## Rb3YPu2Te6 (space group C2/m)
r2SCAN+rVV10 results
hole effective mass along b: 0.50 m0
valence-band hole effective mass at an angle of 4° to a: 0.63 m0
hole effective mass at 4° from the c* axis: 4.5 m0

## LaCu2 (space group P6/mmm, #191), (0001) slab, terminated by La over 2 Cu
r2SCAN results
WF: 2.79 eV

## sarcopside ferrous orthophosphate (space group P21/c, #14)
HSE06 results
computed direct band gap: 3.93 eV

## hexagonal ScRuSi
r2SCAN, at 300 K with vibrations results
phonon-corrected volume V at room temperature from the r2SCAN meta-GGA: 15.49 Å^3/atom

## Sr2Rh3PtGa4 (space group P-4m2)
r2SCAN results
real dielectric function ε_1(633 nm): -8.2
Im(ε) at 633 nm: 17

## SrMnO3 (space group R-3c), spins ferromagnetic
LDA results
remark: doubtful: it includes the strain energy of another functional's geometry
formation energy per atom: -2.62 eV atom⁻¹

## monoclinic indium orthoniobate, chlorine on the oxygen site, 4g site at (0.24, 0.12, 0.6)
r2SCAN with HSE06 band edges results
unpaired electron number in the q = +1 state: 0.00
unpaired electron number in the q = 0 state: 1
unpaired electron number in the q = -1 state: 0.00

## Sc2GeS5 (space group P-1, #2)
r2SCAN results
computed direct band gap: 1.10 eV

## YAu2(SO4)4 (space group C2/m, #12)
r2SCAN results
total spin magnetic moment with spin-orbit coupling: 0.98 μB per formula unit

## BeS (space group P42/mnm), at 300 K
r2SCAN results
lattice thermal conductivity κ_L of an individual 100 nm crystallite along the a axis: 25 W/mK
lattice thermal conductivity κ_L of an individual 100 nm crystallite along the b axis: 25 W/mK
phonon thermal conductivity in the c direction inside one 100 nm grain: 42 W/mK

## BaLa2FeO6 (space group R-3, #148)
r2SCAN results
formation energy per atom: -2.79 eV atom⁻¹

## Tl3BS3 (space group P21/m, #11), nitrogen on the sulfur site, on the 2e position, fractional coordinates 0.33, 0.25, 0.57
r2SCAN with HSE06 band edges results
ε(+1/0) − E_v: 0.52 eV
E_c − ε(+1/0): 1.24 eV
ε(0/−1) − E_v: 0.61 eV
E_c − ε(0/−1): 1.14 eV

## C10H15N3O8 (space group P1, #1)
r2SCAN+rVV10 results
mean atomic volume: 8.3 Å^3/atom
lab value: volume 8.78 Å³/atom (291 K, diffraction)

## CsGd(NH2)4 (space group Cc, #9)
r2SCAN results
nearest-neighbour bond length d(N–H): 1.02 Å
nearest-neighbour bond length d(Gd–N): 2.38 Å
nearest-neighbour bond length d(Cs–N): 3.23 Å

## TlV5S8 (space group Cm, #8)
r2SCAN results
average Tl Bader charge: 0.71 e
average V Bader charge: 1.51 e
average S Bader charge: -1.03 e

## YSc4Sb5 (space group Immm, #71)
r2SCAN+rVV10 results
number of electrons in occupied 4d states per Y atom: 2.1
number of electrons in occupied 3d states per Sc atom: 1.8
centre of gravity of the occupied Sc 3d states with respect to the Fermi energy: -2.15 eV
number of electrons in occupied 5s states per Sb atom: 1.6
centre of gravity of the occupied Sb 5s states with respect to the Fermi energy: -9.30 eV
number of electrons in occupied 5p states per Sb atom: 4.0

## SrMg2TeO6 (space group R-3, #148), at 10 GPa
DD-RSH-CAM results
computed VBM–CBM gap: 7.61 eV

## Mg2WB6 (space group P6/mmm)
r2SCAN results
unscreened intraband plasma energy: 4.61 eV
minimum unscreened plasma energy over polarizations: 2.91 eV
lowest volume plasmon energy E_p: 1.97 eV
photon-energy span of the clear window above the plasmon: 0.03 eV
solar-weighted absorptance of an optically thick sample: 54 %
visible transmittance T_vis at a film thickness of 10 nm: 52 %

## BiNiPuO6 (space group P-31c, #163)
r2SCAN+U results
average Bi Bader charge: 2.12 e
average Ni Bader charge: 1.35 e
average Pu Bader charge: 2.74 e
average O Bader charge: -1.04 e

## MgTaPt2 (space group Pmm2, #25)
r2SCAN results
abs(C_Q) for Ta: 1009 MHz
Ta NQR frequency ν_NQR (highest line): 216 MHz

## La2InN (space group P63/mmc)
PBEsol results
elastic constant C33: 108.7 GPa
elastic constant C44: 14.92 GPa
ν_H: 0.369
longitudinal sound speed in the polycrystalline material: 3.470 km s⁻¹
aggregate shear-wave velocity V_S: 1.581 km s⁻¹
Debye temperature (elastic): 182.6 K

## Sc3Ti4WN8 (space group R-3m, #166)
r2SCAN results
density of states at the Fermi level: 0.39 per eV per atom

## C10H22N4O10 (space group C2, #5)
r2SCAN+rVV10 results
mean Bader atomic volume of carbon: 8.0 Å3
mean Bader atomic volume of hydrogen: 2.8 Å3
mean Bader atomic volume of oxygen: 17.3 Å3
mean Bader atomic volume of nitrogen: 16.6 Å3

## Hf-Si-O-N glass (cation ratio Hf:Si = 72:28, N/(N+O) = 0.5)
r2SCAN+rVV10 results
remark: a learned potential made the glass
harmonic specific heat at 500 K: 0.347 kJ/(kg K)
harmonic specific heat at 600 K: 0.362 kJ/(kg K)